Calculated properties

Ca5Zn3 (I4/mcm, tetragonal), isolated Sn solute atom / r²SCAN (remark: it replaces Zn) / heat of solution ΔH_sol at the solubility limit: 0.04 eV / solute misfit volume: 3.3 Å³ per solute atom
CaBiO3 (P2_1/c, monoclinic), (001) face, O-terminated, with O and 2 Bi beneath, from the bulk band edges / r²SCAN / surface ionization potential: 4.9 eV
δ-TaN (Fm-3m) / r²SCAN / E_coh: 7.33 eV atom⁻¹; vs experiment: TaN (hexagonal, P-62m): cohesive energy 7.8 eV per atom (atomization enthalpy at 298 K, thermochemical cycle)
Tl3Sm2TmSe6 (C2/m, monoclinic) / HSE (remark: 4f levels left out) / computed bandgap energy: 1.7 eV
perovskite YTiO3 (Pnma), at 300 K / r2SCAN+U / κ_lat (a axis): 6.3 W/mK / phonon thermal conductivity along b: 5.8 W/mK / c-axis phonon thermal conductivity k_ph: 5.9 W/mK
high-pressure clinoenstatite (magnesium metasilicate) (C2/c, monoclinic) / r²SCAN / Pugh ratio (K/G): 1.44 / longitudinal sound velocity: 8.41 km/s / shear wave velocity: 5.05 km/s / average acoustic velocity: 5.58 km/s / Debye temperature θ_D: 769 K / minimum lattice thermal conductivity: 2.2 W/mK; vs experiment: MgSiO3 (Pbca): mean speed of sound 5.376 km/s (measured elastic constants); MgSiO3 (Pnma): transverse speed of sound 6.49 km/s (polycrystal, Brillouin scattering); MgSiO3 (enstatite, Pbca): Debye temperature 731 K (298 K, from elastic constants, from room-temperature elastic moduli); MgSiO3 (perovskite, Pnma): longitudinal speed of sound 11.04 km/s (298 K, Brillouin scattering)
La2Pd2GeAs (P-6m2), at 1 GPa / PET-OMAD-S (machine-learned potential) (remark: without LO-TO splitting) / highest-frequency Γ mode without LO–TO splitting: 207 cm-1
Ba2Y3Se6 (C2/m) / r2SCAN+rVV10 / R(450 nm): 20 % / R(550 nm): 15 % / R(633 nm): 13 % / R(650 nm): 13 %
Pd4As3Se5 (R3) / r²SCAN / shortest Se–Se bond length: 2.40 Å / d_NN(As–Se): 2.42 Å / d_NN(Pd–As): 2.52 Å
TlDyTe2 (R-3m), electrons / HSE / highest power factor normalised by the relaxation time at 300 K: 27 ×10¹⁰ W/(m K² s) / highest power factor normalised by the relaxation time at 600 K: 56 ×10¹⁰ W/(m K² s) / highest power factor normalised by the relaxation time at 900 K: 81 ×10¹⁰ W/(m K² s)
a-Hf0.61Ta0.17Zr0.17Pb0.05O2.035 / r2SCAN+rVV10 (remark: a learned potential made the glass) / constant-volume specific heat (harmonic approximation, 500 K): 0.341 kJ/(kg K) / constant-volume specific heat (harmonic approximation, 600 K): 0.352 kJ/(kg K)
ordered ZnTe0.25Se0.75 (P-43m, cubic), substitutional fluorine impurity at the tellurium site / HSE / (-/+) level relative to the valence band maximum: 1.80 eV / (-/+) level's depth below the conduction band minimum: 0.33 eV
Rb2LaPaTe4 (P2/m, monoclinic) / r2SCAN+rVV10 / volume: 39 Å³/atom
Sc2Mg3In (Fmmm) / r²SCAN / elastic modulus c11: 102 GPa / elastic modulus c12: 24.7 GPa / elastic modulus c13: 25.4 GPa / elastic modulus c22: 112 GPa / elastic modulus c23: 28.1 GPa / elastic modulus c33: 116 GPa
Cs2LiCuH4 (Fddd) / r²SCAN / Li quadrupolar coupling magnitude: 0.253 MHz / highest Li NQR frequency: 0.127 MHz / EFG tensor eigenvalue V_zz for Cu: -1.46 ×10²¹ V/m² / Cu quadrupolar asymmetry parameter η_Q: 0.37 / Cu quadrupolar coupling magnitude: 7.78 MHz / highest Cu NQR frequency: 3.98 MHz
CdSnSbP (Cc) / r2SCAN+rVV10 / theoretical density: 5.42 g/cc / formation energy with respect to competing phases: 20 meV per atom / E_coh: 2.87 eV atom⁻¹
Pt6CuGa (Fm-3m) / r²SCAN / phonon energy at 50% accumulation of the 77 K electrical resistivity: 9.6 meV
a-Si0.65La0.35O1.825 / r2SCAN+rVV10 (remark: a learned potential made the glass) / Cahill-Pohl minimum thermal conductivity at 300 K: 0.88 W/mK / glass-limit thermal conductivity from Cahill's formula for T ≫ Θ_D: 0.98 W/mK / longitudinal wave velocity: 4.95 km/s / transverse sound velocity v_t: 2.67 km/s
CuAu2F12 (C2/c) / r²SCAN / VB effective density of states at 300 K: 1.6e+21 per cm³ / separation of the two highest valence bands in the VBM spin channel: 0.00 eV / splitting between the highest spin-up and highest spin-down valence states: 0.65 eV
YNi6Pt6 (Immm) / r²SCAN / average partial charge on yttrium by Bader partitioning: 1.88 e / average partial charge on nickel by Bader partitioning: 0.27 e / average partial charge on platinum by Bader partitioning: -0.58 e
Ag2ZnPbS4 (I-4, tetragonal) / DFT-LDA (remark: doubtful: differences from other cells or methods may come from unequal k-meshes, smearings or other settings) / minimum optical phonon frequency ω_min at the Γ point (imaginary modes negative): 33.94 cm-1
orthorhombic SrCaSi (100)/rhombohedral Bi2Te3 (0001) junction / r2SCAN+rVV10 / work per unit area to separate the interface into two free surfaces: 0.86 J m-2 / shortest interfacial contact distance: 2.60 Å
PtAg5Zn6 (Immm, orthorhombic) / r²SCAN / reflectance dip wavelength: 470 nm / reflectivity at the bottom of the spectral dip: 43 %
Sc2Ni3Ge (P6_3/mmc, hexagonal) / r²SCAN / electron occupation of the 3d subshell per scandium atom: 1.9 / occupied Sc 3d band center relative to the Fermi level: -2.30 eV / electron occupation of the 3d subshell per nickel atom: 8.8 / occupied Ni 3d band center relative to the Fermi level: -2.18 eV / electron occupation of the 4s subshell per germanium atom: 1.4 / occupied Ge 4s band center relative to the Fermi level: -9.65 eV
ZrFeSi (P4/nmm, tetragonal) / r²SCAN / magnetization M: 0.8 Bohr magnetons per atom
C10H12S4 (P-1, triclinic) / r2SCAN+rVV10 shifted to the HSE06 gap / computed optical absorption onset relative to E_g: 0.20 eV / threshold energy for direct absorption of 10 per micrometer: 3.33 eV / direct contribution to the absorption coefficient at 589 nm: 0.00 per μm / η_max of an ideal 0.5 μm thick solar cell (direct transitions only): 8.1 %
Ti4InN (Cmcm, orthorhombic) / r²SCAN / N quadrupolar coupling magnitude: 1.01 MHz / highest N NQR frequency: 0.776 MHz
AlP/ZnS0.9375Se0.0625 on AlP(110) / HSE06 + SOC (remark: this method failed a lab check: barrier for electrons) / band offset CBM(second layer) − CBM(first layer): 0.311 eV
Ba2LaAl2Sb4 (C2/m, monoclinic) / r2SCAN+rVV10 / computed bandgap energy: 0.0 eV
La2MgMnSe5 (Cmc2_1, orthorhombic) / r2SCAN shifted to the HSE06 gap / computed optical absorption onset relative to E_g: 0.50 eV / threshold energy for direct absorption of 10 per micrometer: 3.03 eV / direct contribution to the absorption coefficient at 589 nm: 0.61 per μm / η_max of an ideal 0.5 μm thick solar cell (direct transitions only): 14.4 %
SrPdP6 (C2/m, monoclinic) / r²SCAN / volume: 22 Å³/atom
ferroelectric orthorhombic hafnium oxide, 4f7/2 core orbital of hafnium / HSE / BE relative to the VBM: 13.66 eV